Computed values

Compound; Symmetry; Case; Functional; Result; experimental value
tetragonal LuCu2Si2; I4/mmm, #139; on the lattice of CaCu2Si2; GGA-PBEsol; "DOS near EF (about ±0.2 eV) 0.240 states/eV per atom; Drude plasma energy ħω_p averaged over directions 5.267 eV; intraband plasma energy for polarisation parallel to the basal plane 5.194 eV; Drude ħω_p (c-axis component) 5.410 eV; ⟨ρλ⟩ (orientational average) 14.90 10⁻¹⁶ Ω m²; basal-plane ρλ 16.09 10⁻¹⁶ Ω m²"; -
monoclinic Na4BaTe2; P21/m, #11; -; r2SCAN+rVV10; E_f -1.04 eV/atom; -
monoclinic LaBiSb2O8; C2, #5; -; HSE; computed direct gap Eg^dir 4.60 eV; -
cubic C; Fd-3m, #227; at 10 GPa; LDA; mean atomic volume 5.4 Å3/atom; C (Fd-3m) at ambient pressure: volume 5.67 Å³/atom (313 K, diffraction)